Computed values

ordered Hf0.5Zr0.5O2 (space group Pc), +1% biaxial strain in (010), no Poisson relaxation
functional: r2SCAN
remark: without LO-TO splitting
highest zone-center phonon frequency: 746 cm⁻¹

Zr2TiN3 (space group P-3m1), Ta substituting for Zr, 1 in 8
functional: PBE+rVV10L
density of states within about 0.4 eV of the Fermi level: 0.351 states/eV per atom

AgAlCo (11-20) (space group P3m1), 4.2 Å thick film
functional: PBEsol
calculated band gap: 0.00 eV

cubic perovskite rubidium cadmium fluoride
functional: PBE0
calculated least direct gap: 7.63 eV
density: 4.83 g/cm³
energy above competing phases: -15 meV/atom
measured: density = 4.971 g/cm³ (perovskite (cubic), 298 K, X-ray)

AlB6Ta2 (space group R-3m)
functional: PBEsol
density: 9.464 g/cm³
mean distance to the nearest neighbour: 1.951 Å
lattice constant a: 5.233 Å
lattice constant c: 10.07 Å
mean distance from Al to its 12 nearest neighbours: 2.416 Å
mean distance from Ta to its 12 nearest neighbours: 2.423 Å

Al2InN3 (space group P-3m1)
functional: optB88-vdW
mean electron effective mass: 0.36 electron masses

TiVMoB7 (space group P2/m)
functional: r2SCAN
density: 5.23 g/cm³
energy above competing phases: 64 meV/atom
cohesive energy: 6.47 eV/atom
states at Fermi level: 0.23 per eV per atom

nickeline (nickel arsenide) (space group P6_3/mmc)
functional: PET-OMAD-S (machine-learned potential)
volume: 14.0 Å³ per atom
measured: volume = 14.07 Å³/atom (diffraction)

LaMgSbO (space group P4/nmm)
functional: r²SCAN with independent particles and r²SCAN's gap, where absorption reaches 1 per μm
remark: by direct transitions alone, 1.12 eV above the indirect gap
photon energy at which absorption reaches 1 per μm: 2.37 eV

titanium diselenide (TiSe2) (space group I4_1/amd)
functional: SevenNet-0 (machine-learned potential)
formation energy: -1.00 eV per atom

As2Pb2Sr (space group P-3m1)
functional: r2SCAN
calculated least direct gap: 0.09 eV

Li5P3Si (space group Imm2)
functional: r2SCAN
volume: 15.8 Å³ per atom

RbAgHfF6 (space group Cmcm)
functional: HSE06
calculated band gap: 5.07 eV

CdInLiMg (space group F-43m)
functional: r2SCAN
energy above competing phases: 32 meV/atom
states at Fermi level: 0.29 per eV per atom

rock-salt KBr (space group Fm-3m), at 1.5 GPa
functional: PBE
bulk modulus: 20 GPa
measured: KBr (cubic, Fm-3m) at ambient pressure: bulk modulus = 15.02 GPa

CLi (space group Immm), 2 GPa
functional: PBEsol
lowest optical phonon at the zone centre (negative if imaginary): 300.0 cm⁻¹